Calculated properties

According to r²SCAN, bismuth copper sulfide (Bi2Cu3S5) (R-3m, no. 166) has a volume per atom of 21.3 Å³/atom.
According to r²SCAN+rVV10, AgSc2S3Cl (P3m1, no. 156) has a magnetization M of 0.00 μB/atom.
At the r²SCANh level, strontium lanthanum aluminum oxide (SrLa2Al2O7) (I4/mmm, no. 139) shows an enthalpy of formation of -3.40 eV per atom.
According to r²SCAN, rhombohedral Sb (-0.5% axial strain in the [1-100] direction) (remark: doubtful) has a density of states N(E) averaged over approximately EF ± 0.2 eV of 0.083 states/eV per atom.
According to LDA, wurtzite AlN (P63mc, no. 186) (-2% equibiaxial strain in (0001)) has an effective mass of electrons of 0.32 m_e.
According to r²SCAN+rVV10, Sb2As2Se5I2 (P2, no. 3) has a calculated density of 5.02 g/cm³, an energy relative to the most stable decomposition products of 54 meV/atom and a cohesive energy of 2.76 eV per atom.
At the r²SCAN+rVV10 level, PrRh6B2C (I4/mmm, no. 139) shows a volume per atom of 13.2 Å³/atom.
According to HSE, CeCl2F6 (C2, no. 5) has a calculated smallest direct band-gap energy Eg,dir of 2.32 eV.
According to GGA-PBEsol, ordered Mg0.5Zn0.5O (P3m1, no. 156) has an elastic constant C33 of 170.3 GPa, an elastic constant C44 of 42.80 GPa, a νH of 0.355, a longitudinal wave velocity of the polycrystalline aggregate of 6.644 km/s, a shear sound speed (polycrystalline) of 3.152 km/s and a θD from elastic constants of 463.3 K.
According to GW (G₀W₀@PBE), hexagonal LiO (P63/mmc) (-3% biaxial strain in the (11-20) plane) has a calculated direct gap Eg,dir of 5.492 eV. Measurements on unstrained LiO (P63/mmc) find an optical gap of 3.0 eV (powder, 295 K, UV/Vis diffuse reflectance).
At the GGA-PBE level, the Zr-Ti-Pb compound Zr4TiPb3 (Cmcm, no. 63) shows a volume per atom of 23.3 Å³/atom.
According to Tersoff (force field), ordered Ge0.25Si0.75 (P-4m2, no. 115) (-0.8% equibiaxial strain in (001)) has a volume per atom of 20.5 Å³/atom.